Calculated properties

According to r2SCAN+D3(BJ), ε-indium monoselenide ((0001)-plane biaxial strain: -1.2%) (remark: doubtful: two programs disagree under rev-vdW-DF2) has a c-axis lattice thermal conductivity at room temperature of 1.355 W/m-K. Experiment gives unstrained InSe (R3m) a thermal conductivity of 0.76 W/(m K) (along c, 295 K, time-domain thermoreflectance).
At the r2SCAN+rVV10 level, r-BN in R3m (-1% uniaxial strain along [11-20]) (remark: doubtful: two programs disagree under rev-vdW-DF2) shows a c-axis lattice thermal conductivity at room temperature of 8.837 W/m-K. When unstrained BN (hexagonal (α-BN), P63/mmc) is measured, the thermal conductivity is 2.9 W/(m K) (along c).